Arsenic (As)'s first ionization energy is 9.79 eV. What is the first ionization energy of aluminum (Al)? It is 5.99 eV. In the gas phase, molybdenum (Mo) has a first ionization energy of 7.09 eV as a free atom. For titanium (Ti), the first ionization energy is 6.83 eV.